Simulation summary

Q: What does PBEsol give for rock-salt LuN?
A: The directionally averaged linear coefficient of thermal expansion (CTE) at room temperature is 8.014 ×10⁻⁶ K⁻¹, the mode-averaged Grüneisen parameter at room temperature is 1.697, the heat capacity at constant pressure (300 K) is 41.78 J/(mol K) and the entropy S at T = 298.15 K is 46.92 J/(mol K).

Q: What does PBEsol give for sperrylite (PtAs2)?
A: The lowest zone-center optical phonon frequency (negative if imaginary) is 101.0 cm-1, the directionally averaged linear coefficient of thermal expansion (CTE) at room temperature is 6.636 ×10⁻⁶ K⁻¹, the mode-averaged Grüneisen parameter at room temperature is 1.453, the heat capacity at constant pressure (300 K) is 69.87 J/(mol K) and the entropy S at T = 298.15 K is 89.07 J/(mol K).

Q: What does PET-OMAD-S (machine-learned potential) give for K4H3Cl (Pm-3m)?
A: The directionally averaged linear coefficient of thermal expansion (CTE) at room temperature is 13.91 ×10⁻⁶ K⁻¹, the mode-averaged Grüneisen parameter at room temperature is 0.531, the heat capacity at constant pressure (300 K) is 170.88 J/(mol K) and the entropy S at T = 298.15 K is 256.56 J/(mol K).

As measured, TiB2 (P6/mmm) has a linear thermal expansion coefficient of 8.1 10⁻⁶/K (298 to 1573 K), a linear thermal expansion coefficient of 6.63 10⁻⁶/K (polycrystal, in the basal plane, 298 to 1023 K, high-temperature X-ray diffraction), a linear thermal expansion coefficient of 8.6 10⁻⁶/K (hexagonal, along c, 298 to 1273 K) and a heat capacity of 42.87 J/(mol K) (polycrystal, 293 K, evaluated fit to published specific heat data).
Q: What does PBEsol give for AlB2-type TiB2 (P6/mmm)?
A: The lowest zone-center optical phonon frequency (negative if imaginary) is 525.6 cm-1, the directionally averaged linear coefficient of thermal expansion (CTE) at room temperature is 4.646 ×10⁻⁶ K⁻¹, the linear thermal expansion coefficient perpendicular to the c axis at room temperature is 3.515 ×10⁻⁶ K⁻¹, the c-axis coefficient of thermal expansion (CTE) at room temperature is 6.908 ×10⁻⁶ K⁻¹, the mode-averaged Grüneisen parameter at room temperature is 1.277 and the heat capacity at constant pressure (300 K) is 43.71 J/(mol K).

Task: estimate the PET-OMAD-S (machine-learned potential) result for InBP2 (R3m).
Answer: entropy S at T = 298.15 K 90.28 J/(mol K)

Task: estimate the PBEsol result for TaTi2C2N (P-3m1).
Answer: lowest zone-center optical phonon frequency (negative if imaginary) 153.2 cm-1, directionally averaged linear coefficient of thermal expansion (CTE) at room temperature 5.983 ×10⁻⁶ K⁻¹, linear thermal expansion coefficient perpendicular to the c axis at room temperature 5.888 ×10⁻⁶ K⁻¹, c-axis coefficient of thermal expansion (CTE) at room temperature 6.173 ×10⁻⁶ K⁻¹, mode-averaged Grüneisen parameter at room temperature 1.796 and heat capacity at constant pressure (300 K) 110.04 J/(mol K)

Q: What does PBEsol, harmonic, at constant volume give for PtBaO3 (P63mc)?
A: The PBEsol harmonic phonon heat capacity CV at 298 K is 99.0 J/(mol K).

Task: estimate the PET-OMAD-S (machine-learned potential) result for L12 PdAu3 (Pm-3m).
Answer: directionally averaged linear coefficient of thermal expansion (CTE) at room temperature 13.24 ×10⁻⁶ K⁻¹, mode-averaged Grüneisen parameter at room temperature 2.743, heat capacity at constant pressure (300 K) 100.48 J/(mol K) and entropy S at T = 298.15 K 172.68 J/(mol K)

Task: estimate the r2SCAN, harmonic result for rhombohedral GaLaO3 (R-3c).
Answer: edge wavenumber ratio ν_high/ν_low for the first gap in the r2SCAN lattice vibration spectrum (1 in the absence of a gap) 1, zero-point vibrational energy (ZPVE) from the r2SCAN meta-GGA 58.2 meV per atom, phonon entropy at 298 K calculated with r2SCAN 110.0 J/(mol K) and harmonic vibrational heat capacity at 298 K calculated with r2SCAN 100.5 J/(mol K)

Task: estimate the PET-OMat, quasi-harmonic to first order, at constant pressure (on a structure that the potential relaxed and DFT didn't) result for UCsSbO6 (Imma).
Answer: heat capacity at constant pressure at 300 K by a learned potential 184.5 J/(mol K)

Task: estimate the PET-OMAD, quasi-harmonic to first order, at constant pressure (on a structure that the potential relaxed and DFT didn't) result for LiZn3 (Cmcm).
Answer: heat capacity at constant pressure at 300 K by a learned potential 98.4 J/(mol K)

Q: What does PBEsol, harmonic give for Be2YLiF8 (I-4m2)?
A: The ratio of upper to lower edge frequency of the lowest phonon band gap (PBEsol, 1 if no gap) is 1.07, the phonon zero-point energy (ZPE) with the PBEsol functional is 64.3 meV per atom, the vibrational entropy at 298 K (PBEsol) is 269 J/(mol K) and the PBEsol harmonic phonon heat capacity CV at 298 K is 232 J/(mol K).

Measurements on ZnO (Fm-3m) find a linear thermal expansion coefficient of 15.9 10⁻⁶/K (nanostructure, 298 K, X-ray powder diffraction). Measurements on ZnO (P63mc) find a Grüneisen parameter of 0.81. Measurements on ZnO (hexagonal, P63mc) find a heat capacity of 40.2 J/(mol K) (single crystal). Measurements on ZnO (zincite, P63mc) find a standard entropy of 43.64 J/(mol K) (298 K).
Task: estimate the PBEsol result for rock-salt ZnO (Fm-3m).
Answer: directionally averaged linear coefficient of thermal expansion (CTE) at room temperature 13.78 ×10⁻⁶ K⁻¹, mode-averaged Grüneisen parameter at room temperature 2.111, heat capacity at constant pressure (300 K) 44.24 J/(mol K) and entropy S at T = 298.15 K 48.10 J/(mol K)

Task: estimate the a learned potential, harmonic, at constant volume, on a structure that the potential relaxed and DFT didn't result for Pd2CuH2 (I4/mmm) (element: Pd).
Answer: harmonic heat capacity at 298 K by a learned potential 100.0 J/(mol K)

Q: What does PBEsol, quasi-harmonic to first order, at constant pressure, with the electrons' part, if any give for filled skutterudite Ru4LaAs12?
A: The Cp at room temperature (PBEsol) is 403 J/(mol K).

When LaSe (Fm-3m) is measured, the heat capacity is 11.757 cal/(mol K) (298 K) and the standard entropy is 19.4 cal/(mol K) (298 K).
Task: estimate the PET-OMAD-S (machine-learned potential) result for rock-salt LaSe.
Answer: directionally averaged linear coefficient of thermal expansion (CTE) at room temperature 6.947 ×10⁻⁶ K⁻¹, mode-averaged Grüneisen parameter at room temperature 1.208, heat capacity at constant pressure (300 K) 48.84 J/(mol K) and entropy S at T = 298.15 K 85.50 J/(mol K)

Task: estimate the r2SCAN, harmonic result for AlLiS2 (Pna21).
Answer: edge wavenumber ratio ν_high/ν_low for the first gap in the r2SCAN lattice vibration spectrum (1 in the absence of a gap) 1.18, zero-point vibrational energy (ZPVE) from the r2SCAN meta-GGA 53.9 meV per atom and phonon entropy at 298 K calculated with r2SCAN 89.2 J/(mol K)

Task: estimate the a learned potential, quasi-harmonic to first order, at constant pressure, on a structure that the potential relaxed and DFT didn't result for Zr2MnLi4Br12 (Cmmm).
Answer: heat capacity at constant pressure at 300 K by a learned potential 475 J/(mol K)

Task: estimate the PBEsol result for B2 AlRh (Pm-3m) (under 6 GPa).
Answer: directionally averaged linear coefficient of thermal expansion (CTE) at room temperature 7.422 ×10⁻⁶ K⁻¹, mode-averaged Grüneisen parameter at room temperature 1.864, heat capacity at constant pressure (300 K) 44.74 J/(mol K) and entropy S at T = 298.15 K 47.86 J/(mol K)

Q: What does a learned potential, quasi-harmonic to first order, at constant pressure, on a structure that the potential relaxed and DFT didn't give for TiLi4O4 (Cmcm)?
A: The heat capacity at constant pressure at 300 K by a learned potential is 163.8 J/(mol K).

Q: What does PET-OMAD-S (machine-learned potential) give for AlPdLi2 (F-43m)?
A: The lowest zone-center optical phonon frequency (negative if imaginary) is 204.7 cm-1, the directionally averaged linear coefficient of thermal expansion (CTE) at room temperature is 17.96 ×10⁻⁶ K⁻¹, the mode-averaged Grüneisen parameter at room temperature is 1.468, the heat capacity at constant pressure (300 K) is 87.80 J/(mol K) and the entropy S at T = 298.15 K is 99.64 J/(mol K).

Q: What does r2SCAN, harmonic give for NaAcTe2 (R-3m) (element: Na)?
A: The edge wavenumber ratio ν_high/ν_low for the first gap in the r2SCAN lattice vibration spectrum (1 in the absence of a gap) is 1, the zero-point vibrational energy (ZPVE) from the r2SCAN meta-GGA is 16.6 meV per atom, the phonon entropy at 298 K calculated with r2SCAN is 192.4 J/(mol K), the sodium phonon band centre ωav (r2SCAN) is 109 cm-1, the average force constant of the Na atoms from the r2SCAN meta-GGA is 17 N/m and the one-dimensional root-mean-square displacement of sodium at 0 K from r2SCAN is 0.0841 Å.

Q: What does a learned potential, harmonic, on a structure that the potential relaxed and DFT didn't give for KLa2CuTeS3 (Cmcm) (element: Cu)?
A: The upper-to-lower edge frequency ratio of the lowest phonon band gap (machine-learning potential, 1 if no gap) is 1.06, the zero-point energy from a machine-learned potential is 27.0 meV per atom, the vibrational entropy at 298 K from a machine-learning potential is 308.8 J/(mol K), the MLIP-predicted mean copper phonon frequency is 95 cm-1 and the 1D u_rms (Cu, 298 K, ML potential) is 0.145 Å.

Experimentally, Mo (Im-3m) has a linear thermal expansion coefficient of 5.1 10⁻⁶/K (approximate), a Grüneisen parameter of 1.6 (bcc), a heat capacity of 24.1 J/(mol K) (bcc, 293 K) and a standard entropy of 28.66 J/(mol K) (bcc, 298.15 K).
Task: estimate the PBEsol result for Mo.
Answer: directionally averaged linear coefficient of thermal expansion (CTE) at room temperature 4.982 ×10⁻⁶ K⁻¹, mode-averaged Grüneisen parameter at room temperature 1.644, heat capacity at constant pressure (300 K) 23.79 J/(mol K) and entropy S at T = 298.15 K 28.79 J/(mol K)

Q: What does PET-OMAD-S (machine-learned potential) give for ScLaO3 (P-6m2)?
A: The entropy S at T = 298.15 K is 115.55 J/(mol K).

Q: What does PBEsol, harmonic, at constant volume give for InNaSe2 (I4/mcm) (element: Na)?
A: The PBEsol harmonic phonon heat capacity CV at 298 K is 96.4 J/(mol K).

Q: What does r2SCAN, harmonic give for MgCsBr3 (P63/mmc)?
A: The edge wavenumber ratio ν_high/ν_low for the first gap in the r2SCAN lattice vibration spectrum (1 in the absence of a gap) is 1.15, the zero-point vibrational energy (ZPVE) from the r2SCAN meta-GGA is 20.3 meV per atom and the phonon entropy at 298 K calculated with r2SCAN is 235.5 J/(mol K).

Task: estimate the a learned potential, harmonic, on a structure that the potential relaxed and DFT didn't result for PbTlBaH (P3m1) (element: Ba).
Answer: upper-to-lower edge frequency ratio of the lowest phonon band gap (machine-learning potential, 1 if no gap) 1.14, zero-point energy from a machine-learned potential 43.7 meV per atom, vibrational entropy at 298 K from a machine-learning potential 163.6 J/(mol K), MLIP-predicted mean barium phonon frequency 74 cm-1 and 1D u_rms (Ba, 298 K, ML potential) 0.127 Å

Task: estimate the self-consistent phonons (a learned potential corrected by r2SCAN, on DFT's structure as the potential relaxed it when warm) result for SnRa2Cs2Te (P21/m) (temperature: 600).
Answer: vibrational entropy at 600 K from SCPH with an r2SCAN-corrected machine-learning potential 462.6 J/(mol K), dynamical stabilization temperature (SCPH, r2SCAN-corrected potential) 0.0 K and degree of anharmonicity σ at 600 K from SCPH with a machine-learned potential corrected to r2SCAN, neglecting zero-point vibrations 0.42

Task: estimate the PBE result for NiH (Fm-3m).
Answer: directionally averaged linear coefficient of thermal expansion (CTE) at room temperature 18.55 ×10⁻⁶ K⁻¹, mode-averaged Grüneisen parameter at room temperature 2.441, heat capacity at constant pressure (300 K) 36.76 J/(mol K) and entropy S at T = 298.15 K 35.86 J/(mol K)

In experiments on TiBaO3 (P4mm), the heat capacity is 101.4 J/(mol K) (ceramic, 295 K).
Task: estimate the r2SCAN, harmonic, at constant volume result for rhombohedral TiBaO3.
Answer: harmonic vibrational heat capacity at 298 K calculated with r2SCAN 100.0 J/(mol K)

Q: What does PBEsol, harmonic, at constant volume give for K3CuC4 (Ibam)?
A: The PBEsol harmonic phonon heat capacity CV at 298 K is 166.4 J/(mol K).